| formula | space group | system | method | remark | result | experimental value |
|---|---|---|---|---|---|---|
| Al₂Mg₂Y | I4/mmm | - | r2SCAN meta-GGA | - | aluminum electric field gradient (Vzz) -0.63 ×10²¹ V/m²; asymmetry parameter of the electric field gradient at Al 0.00; absolute value of the nuclear quadrupole coupling constant of aluminum 2.22 MHz; highest pure quadrupole resonance frequency of aluminum 0.665 MHz | - |
| amorphous Ge33Sb13S42.1Se11.9 | - | - | r²SCAN+D3 | a learned potential made the glass | energy of formation per atom -0.188 eV/atom | - |
| MgMnSiO4 | Pnma | - | r²SCAN+U and HSE06 | - | ε_inf 2.95; lattice contribution to the permittivity ε_latt 5.17; index of refraction (n) 1.72; linear birefringence 0.006; reflectivity below the band gap 0.070; electronic dipole polarizability 7.28 Å³ per formula unit | - |
| LaSrO₄ | Cm | under biaxial strain of +0.75% in the (100) plane | HSE06 hybrid DFT | - | atomic volume 16.7 Å^3/atom | - |
| PuFrF₆ | R-3 | - | r2SCAN meta-GGA | - | Pu-projected spin moment magnitude from a calculation with spin-orbit coupling 2.49 Bohr magnetons; total spin magnetization with SOC 2.84 μB per formula unit | - |
| La₃CaTe₄ | P6₃/mmc | neutral lanthanum-on-calcium antisite defect (LaCa), 64-site supercell, all Δμ = 0 relative to the elemental phases | HSE06 hybrid DFT | doubtful: it includes the strain energy of another functional's geometry | formation energy E_f -0.05 eV | - |
| L12 Co₃Ti | Pm-3m | under biaxial strain of +2.4% in the (110) plane | DFT-LDA | - | net magnetic moment μ 0.63 μ_B/atom | - |
| Zn₂Au₂Ti | Cmcm | - | r2SCAN meta-GGA | - | absorption cross section per unit volume of a small sphere in water from 400 to 700 nm 14 μm²/μm³; absorption cross section per unit volume of a small sphere in water from 700 to 1350 nm 5.3 μm²/μm³ | - |
| CuRhZnSi | F-43m | - | DFT (PBEsol) | - | electronic density of states near the Fermi level (within about 0.2 eV) 0.410 states/eV per atom; Fermi velocity averaged over the Fermi surface 7.390 10⁵ m/s; Drude plasma energy ħω_p averaged over directions 6.939 eV; directionally averaged resistivity–mean free path product 7.768 10⁻¹⁶ Ω m² | - |
| stannite-type CdCu₂SiTe₄ | - | under biaxial strain of +2.4% in the (110) plane | mBJ | - | reciprocal of the direction-averaged inverse hole effective mass 0.322 m_e | - |
| RuNiBi₂O₈ | Cmmm | - | HSE06 hybrid DFT | - | size of the largest magnetic moment inside any nickel atomic sphere 1.68 Bohr magnetons; size of the largest magnetic moment inside any ruthenium atomic sphere 1.23 Bohr magnetons | - |
| Al2Ge2O7 | C2/c | Ge vacancy, in the growth that favours it most | r²SCAN with HSE06 band edges | further charges may be stable | defect formation enthalpy with the Fermi energy at midgap 7.24 eV | - |
| UPaRb₂O₆ | P4/mmm | - | r2SCAN meta-GGA | - | number of 4p electrons per rubidium atom in filled states 5.9; VBM-referenced center of mass of the occupied Rb 4p partial DOS -10.55 eV; number of 6d electrons per protactinium atom in filled states 1.6; VBM-referenced center of mass of the occupied Pa 6d partial DOS -4.40 eV; number of 5f electrons per protactinium atom in filled states 1.5; VBM-referenced center of mass of the occupied Pa 5f partial DOS -3.26 eV | - |
| zircon-type HoPO₄ | - | - | RPBE | - | orientation-averaged shear modulus G 58.1 GPa; isotropic Young's modulus 150 GPa; Poisson's ratio of a randomly oriented polycrystal 0.293; second-order elastic constant C11 211 GPa; second-order elastic constant C12 23.7 GPa; second-order elastic constant C13 86.1 GPa | Young's modulus = 170 GPa (polycrystal, 98% dense), Poisson's ratio = 0.299 (polycrystal, 98% dense) |
| β-In₀.₂₅Al₀.₇₅GaO₃/β-Ga₂O₃ interface, strained to β-In₀.₂₅Ga₁.₇₅O₃ (−201) | - | - | a dielectric-dependent hybrid + SOC | - | conduction band step from the first layer to the second layer -0.545 eV; calculated energy gap of the first layer 5.322 eV; calculated energy gap of the second layer 4.803 eV | - |
| TlLiCl₂ | Cmcm | under biaxial strain of +3% in the (010) plane | r2SCAN meta-GGA | - | lowest zone-centre optic mode frequency (negative when imaginary) -25.92 cm^-1; orientationally averaged electronic relative permittivity εr,∞ 3.347; n_avg (long-wavelength limit, mean over directions) 1.829 | - |